First-principles data

According to r²SCAN and HSE06, FeMo2S4 in C2/c has a maximum polar LO phonon wavenumber of 447 cm⁻¹. At the r²SCAN+rVV10 level, yttrium cobalt germanide (YCo2Ge2) in No. 139 shows an average 400–700 nm optical absorption per particle volume for a small spherical nanoparticle in water of 17.0 μm² per μm³. At the PBEsol level, plutonium iridium silicide (PuIr2Si2) in No. 129 (uniaxial strain ∥ [110]: +1.5%) (remark: not the ground state) shows an average volume per atom of 17 Å³ per atom. According to r²SCAN, the Cr-Co-Pt compound CrCoPt2 in No. 123 has an elastic constant C11 of 303 GPa, an elastic constant C12 of 138 GPa, an elastic constant C13 of 148 GPa, an elastic constant C33 of 306 GPa, an elastic constant C44 of 137 GPa and an elastic constant C66 of 146 GPa. At the r²SCAN with HSE06 band edges level, a Pt antisite on the Mg site (Pt(Mg)) in double perovskite La2MgPtO6 shows a ZPL of the conduction-band-to-defect transition (initial charge state +2) of 2.02 eV, a lattice relaxation energy for electron capture by the +2 charge state of 0.53 eV, an average phonon energy for electron capture in charge state +2 of 50 meV, a lower limit of the Huang-Rhys parameter for electron capture at q = +2 of 10.5 and an E_em (radiative e⁻ capture, initial charge +2) of 1.49 eV. At the r²SCAN level, Sc3MgPd4 in I4/mmm shows an absorption cross section per unit volume of a small sphere in water from 400 to 700 nm of 33 μm²/μm³ and an absorption cross section per unit volume of a small sphere in water from 700 to 1350 nm of 4.1 μm²/μm³. According to r²SCAN+rVV10, C4H3FN2O2 in P21/c has a number of electrons in occupied 2p states per N atom of 3.6, a band center ε_2p − E_VBM of occupied N states of -5.99 eV, a number of electrons in occupied 2p states per F atom of 5.2 and a band center ε_2p − E_VBM of occupied F states of -5.91 eV. According to r²SCAN, La2NbO5 in I4/m has a c-axis electron effective mass of 0.11 m_e. According to r²SCAN, α-Hg2Te2O7 has an electron m* (∥ b) of 1.2 m_e, a m_e* at 2° from [101] of 1.3 m_e and a m_e* at 4° from [10−1] of 2.6 m_e. According to LDA, HfVSn2S8 in P3m1 (spins ferromagnetic) (remark: doubtful: it includes the strain energy of another functional's geometry) has a ΔE_f of -1.0 eV atom⁻¹. At the PBE0 level, Cl on O's site next to Sn on Zn's site in wurtzite ZnO in P63mc shows a pair binding energy (energy cost of separating the pair) for Cl(O)^+ + Sn(Zn)^2+ → (Cl(O)-Sn(Zn))^3+ of -1.22 eV. According to r²SCAN, sodium lithium zinc oxide (NaLiZnO2) in No. 156 has an average volume per atom of 11 Å³ per atom. At the r²SCAN level, tantalum niobium vanadium nitride (Ta2Nb2VN5) in No. 187 (ε_biax = +3% in the (0001) plane, all other strains zero) shows a theoretical energy band gap of 0.0 eV. According to HSE06 + SOC, free holes in ordered BaSe0.5S0.5 in No. 166 has a maximum power factor per unit relaxation time (PF/τ) at 300 K of 21 ×10¹⁰ W/(m K² s), a maximum power factor per unit relaxation time (PF/τ) at 600 K of 49 ×10¹⁰ W/(m K² s) and a maximum power factor per unit relaxation time (PF/τ) at 900 K of 69 ×10¹⁰ W/(m K² s). According to r²SCAN, SnSi3 in Pmmn (-3% uniaxial strain along [010]) has a cell parameter a of 4.036 Å, a unit-cell edge length b of 7.839 Å, a lattice constant c of 5.806 Å, a crystallographic density D_x of 3.669 g/cm^3, an average nearest-neighbor distance ⟨d_NN⟩ of 2.383 Å and a min. Sn–1NN distance of 2.558 Å. At the HSE06 + SOC level, electrons in BaMgH4 in Cmcm shows a maximum power factor per unit relaxation time (PF/τ) at 300 K of 10 ×10¹⁰ W/(m K² s), a maximum power factor per unit relaxation time (PF/τ) at 600 K of 29 ×10¹⁰ W/(m K² s) and a maximum power factor per unit relaxation time (PF/τ) at 900 K of 51 ×10¹⁰ W/(m K² s). According to r²SCAN+rVV10 with HSE06 band edges, orthorhombic PtSi(101)/hexagonal MgTe(11-20) (remark: this method failed a lab check: a barrier's change between two metals on one substrate) has a barrier height Φ_Bn of 1.73 eV and a barrier height Φ_Bp of 1.38 eV. According to r²SCAN, a (001) slab of Mn-Au compound Mn2Au in No. 139 (terminated by Mn over Au) has a direction-averaged surface stress (tensile positive) of 0.4 N/m. According to r²SCAN, barium tin fluoride (BaSn2F6) in No. 15 has a hole eff. mass (b direction) of 1.4 m_e, a hole effective mass at 7° from the normal to the bc plane of 1.5 m_e and a m_h at 7° to [001] of 3.0 m_e. At the HSE06 level, Mo2RhNi in Pmmm shows a DOS within ~0.2 eV of E_F of 0.497 states/eV per atom and a mean Fermi speed of 5.196 10⁵ m/s. According to r²SCAN+U, manganese tin oxide (Mn2Sn3O8) in No. 12 has a distance to the convex hull of 57 meV/atom, a crystallographic density D_x of 5.83 g/cm^3 and a formation energy with SOC of -1.916 eV atom⁻¹. According to r²SCAN, the Hf-Ta-Ni compound HfTaNi in No. 127 has a shear modulus G of 45 GPa and a modulus of elasticity of 124 GPa. According to HSE06, beryllium silver titanium selenide (BeAg2TiSe4) in No. 82 (remark: doubtful) has a directionally averaged hole effective mass (harmonic mean) of 1.181 m_e. According to r²SCAN, Mg12Ga6Sn in R-3 has an absorptive part ε_2 of the interband dielectric function averaged from 800 to 2500 nm of 91. At the r²SCAN level, TlInO2 in R-3m shows a distance to the convex hull of 70 meV/atom, an atomization energy per atom of 3.88 eV atom⁻¹, a crystallographic density D_x of 9.43 g/cm^3 and a formation energy with SOC of -1.300 eV atom⁻¹. According to r²SCAN+rVV10, Pa2O3Br4 in No. 12 has an electron m* at 18° relative to the a–b plane normal of 10 m_e, an electron m* (∥ b) of 30 m_e and an electron mass 18° off the a-axis of 47 m_e. At the PBEsol + SOC level, the Y-Ru-Sn compound YRu4Sn6 in No. 121 shows a temperature coefficient of resistivity at 300 K of 0.35 % per K, an electrical resistivity at 77 K of 43 μΩ·cm, a ρ_wire (8 nm, 300 K, best of three axes) of 250 μΩ·cm, a current-weighted MFP at 300 K of 1.8 nm, a Drude scattering time τ at 300 K of 9.1 fs and an electronic thermal conductivity from the Wiedemann–Franz law at 300 K of 3.1 W m⁻¹ K⁻¹. At the r²SCAN level, copper chromium hafnium sulfide (CuCrHfS4) in No. 74 shows an elastic constant C44 of 50.0 GPa, an elastic constant C55 of 43.9 GPa and an elastic constant C66 of 33.9 GPa. According to r²SCAN, Sc3ON2 in Immm has an elastic constant C11 of 418 GPa, an elastic constant C12 of 99.4 GPa, an elastic constant C13 of 103 GPa, an elastic constant C22 of 428 GPa, an elastic constant C23 of 98.2 GPa and an elastic constant C33 of 409 GPa. At the r²SCAN level, strontium tungsten nickel phosphide (SrWNiP2) in No. 119 shows a principal EFG component V_zz at the Sr site of -4.10 ×10²¹ V/m², an asymmetry parameter of the electric field gradient at Sr of 0.00, a Sr NQCC (absolute value) of 30.2 MHz, a maximum strontium nuclear quadrupole resonance (NQR) frequency of 5.04 MHz, a principal EFG component V_zz at the W site of 11.6 ×10²¹ V/m² and an asymmetry parameter of the electric field gradient at W of 0.00. According to r²SCAN, Cs2SI3ClBr2 in No. 42 has an average volume per atom of 39 Å³ per atom. When FeAl (Pm-3m) is measured, the volume is 12.32 Å³/atom (diffraction). According to PBE, iron monoaluminide in No. 221 has an average volume per atom of 12 Å³ per atom.